Calculated properties

La2CoPt (space group Amm2) by r²SCAN → K<sub>0</sub> 63 GPa
P-1 HfZrO4(101) [baddeleyite (-101)] on P21/c GeS2(001) by r2SCAN+rVV10 with HSE06 band edges → valence band lineup (HfZrO<sub>4</sub> measured from GeS<sub>2</sub>) -0.45 eV, conduction band lineup (HfZrO<sub>4</sub> measured from GeS<sub>2</sub>) 1.45 eV
1T-hafnium disulfide (space group P-3m1), uniaxial strain ε = +0.75% along [11-20] by PET-OMat-S+D3(BJ) (machine-learned potential) → E<sub>strain</sub> 0.487 meV per atom, stress along the uniaxial loading direction (positive for tension) 0.953 GPa
C<sub>2</sub>H<sub>6</sub>ClCuSe (space group P2<sub>1</sub>/c) by r2SCAN+rVV10 → K<sub>0</sub> 15 GPa
palladium trifluoride (space group R-3c), neutral vacancy on the Pd sublattice (V<sub>Pd</sub>), 32-atom supercell, Pd-rich conditions by PBEsol → formation energy E<sub>f</sub> 3.37 eV
Mg<sub>4</sub>SnSe<sub>6</sub> (space group Cc), N atom occupying a Se lattice site (N<sub>Se</sub>), Wyckoff site 4a, x = 0.34, y = 0.22, z = 0.54 by r2SCAN+rVV10 with HSE06 band edges → number of unpaired electrons in the +1 charge state 0.00, number of unpaired electrons in the 0 charge state 1, number of unpaired electrons in the -1 charge state 0.00
K2LaPaTe4 (space group P2/m) by r2SCAN+rVV10 → highest spin moment in any atom-centred sphere 1.51 Bohr magnetons
potassium silicide (space group I4<sub>1</sub>/acd) by r²SCAN → vibrational free energy F<sub>vib</sub> at T = 50 K 30 meV per atom, vibrational free energy F<sub>vib</sub> at T = 100 K 25 meV per atom, vibrational free energy F<sub>vib</sub> at T = 200 K 3 meV per atom, vibrational free energy F<sub>vib</sub> at T = 298 K -30 meV per atom, vibrational free energy F<sub>vib</sub> at T = 600 K -174 meV per atom, vibrational free energy F<sub>vib</sub> at T = 1000 K -423 meV per atom
BaAu<sub>2</sub>GeSe<sub>4</sub> (space group I222) by r2SCAN+rVV10 → occupation n_5p per Ba atom 6.0, occupied Ba 5p band centre relative to the VBM -13.67 eV, occupation n_5d per Au atom 9.6, occupied Au 5d band centre relative to the VBM -3.70 eV, occupation n_4s per Ge atom 1.3, occupied Ge 4s band centre relative to the VBM -10.35 eV
monolayer SnS2 on Mg(0001) by r2SCAN+rVV10 with HSE06 band edges (remark: the sheet didn't stay whole; this method failed a lab check: a barrier's change between two contacts, against spectra) → φ<sub>Bn</sub> -0.516 eV, φ<sub>Bp</sub> 2.98 eV
Mn<sub>2</sub>Co<sub>3</sub>Ge (space group P-3m1) by PBEsol+DMFT → largest local d moment surviving at long times in the paramagnet 3.394 Bohr magnetons, largest instantaneous d-shell moment m<sub>inst</sub> 3.579 Bohr magnetons
MoNi<sub>3</sub>/Cd<sub>2</sub>SeTe(110) Schottky junction by r2SCAN with HSE06 band edges (remark: this method failed its lab check) → φ<sub>Bn</sub> -0.22 eV, φ<sub>Bp</sub> 1.32 eV
KFe<sub>2</sub>As<sub>2</sub> (space group I4/mmm) by r²SCAN → V/N 21.6 Å3/atom
SrCu<sub>2</sub>GaSe<sub>4</sub> (space group I-42m) by r²SCAN → ħω_p (intraband, unscreened) 1.95 eV, lowest unscreened intraband plasma energy over electric-field directions 1.50 eV, lowest plasmon energy 0.99 eV, transparency bandwidth above the plasmon resonance 0.00 eV, solar energy absorption of an opaque layer 75 %, visible transmittance T<sub>vis</sub> at a film thickness of 10 nm 70 %
Zr<sub>5</sub>TaRh<sub>6</sub> (space group C2/m) by r²SCAN → V<sub>zz</sub>(Ta) 6.79 ×10²¹ V/m², EFG asymmetry parameter η at the Ta site 0.14, Ta quadrupolar coupling constant C<sub>Q</sub> (absolute value) 520 MHz, max. NQR freq. (Ta) 111 MHz
K<sub>2</sub>Co<sub>3</sub>S<sub>4</sub> (space group Fmmm) by r²SCAN → spontaneous magnetization 0.19 T
PtTeBr<sub>2</sub> (space group P-1) by r2SCAN+rVV10 shifted to the HSE06 gap → computed absorption onset energy minus bandgap 0.40 eV, direct-transition absorption onset at α = 10 × 10⁴ cm⁻¹ 2.00 eV, α<sub>dir</sub>(589 nm) 19 per μm, theoretical maximum power conversion efficiency of a 0.5 μm thick solar cell from direct absorption 21.0 %
SrRhPuO<sub>6</sub> (space group P-31c) by r²SCAN → m<sub>e</sub>* 6.60 m_e
C28H30O2S2 (space group P-1), at 1.5 GPa by r2SCAN+D3(BJ) → V/N 8.4 Å3/atom; vs measured: C28H30O2S2 (P-1) at ambient pressure: volume 9.95 Å³/atom (293 K, diffraction)
SrPdO<sub>3</sub> (space group C2/m) by vdW-DF → lowest optical phonon frequency at Γ (imaginary shown as negative) 65.94 1/cm
defect stannite HgIn<sub>2</sub>Te<sub>4</sub>, at the r2SCAN+D4 geometry by r²SCAN (remark: of the electrons alone, at long wavelengths) → index of refraction 3.12, birefringence 0.0260
RhAu<sub>2</sub>Ga<sub>8</sub> (space group C2/m) by r²SCAN → 4d-projected local density of states at the Fermi level per eV per rhodium atom 0.34, 5d-projected local density of states at the Fermi level per eV per gold atom 0.086, 4s-projected local density of states at the Fermi level per eV per gallium atom 0.079, 4p-projected local density of states at the Fermi level per eV per gallium atom 0.26
XeF<sub>2</sub>(110)/GeSb<sub>2</sub>Te<sub>4</sub>(0001) by r2SCAN+rVV10 → W<sub>sep</sub> 0.20 J m⁻², shortest distance across the interface 3.40 Å, potential step due to the interface dipole -0.02 eV
Ag<sub>4</sub>SnTe<sub>5</sub> (space group I4/m) by r2SCAN+rVV10 → ΔH<sub>f</sub> -0.08 eV/atom
silver bismuth selenide (space group R-3m) by r2SCAN+rVV10 → computed E<sub>g</sub> 1.36 eV; vs measured: AgBiSe2 (P-3m1): band gap 0.6 eV (at an unstated temperature)
FeGeTe<sub>3</sub> (space group Pmn2<sub>1</sub>) by r2SCAN+rVV10 → D<sub>calc</sub> 7.13 g cm⁻³, energy relative to the most stable decomposition products 46 meV per atom, cohesive energy 3.34 eV/atom, N(E<sub>F</sub>) 0.02 per eV per atom
Cu5In (space group C2/m), +3% biaxial strain in the (001) plane by PET-OMat-S (machine-learned potential) → V/N 13.9 Å3/atom
Au<sub>8</sub>In<sub>2</sub>Al (space group C2/m) by r²SCAN → V/N 19.2 Å3/atom
amorphous Ti0.6B0.4O1.8 on GaN by dielectric-dependent PBE0 (remark: a learned potential made the glass) → computed insulator band gap 5.638 eV
AgCu<sub>3</sub>Mn<sub>4</sub>O<sub>12</sub> (space group Im-3) by r2SCAN+U → interband ε<sub>2</sub> at 3 eV 8.5, interband ε<sub>2</sub> at 5 eV 6.5
Na<sub>3</sub>MoO<sub>4</sub>F (space group Pnma) by r²SCAN → conduction-band Fröhlich electron–phonon coupling constant 12.8, hole Fröhlich parameter α<sub>h</sub> 10.5, effective longitudinal optical phonon frequency 45 meV
LiLa2FeO6 (space group R-3), at 300 K by r2SCAN+U → cubic anharmonic force as a percentage of the harmonic force at classical thermal displacements 14, four-phonon share of heat-carrying phonon scattering in per cent 14, tunnelling contribution as a percentage of thermal conductivity 14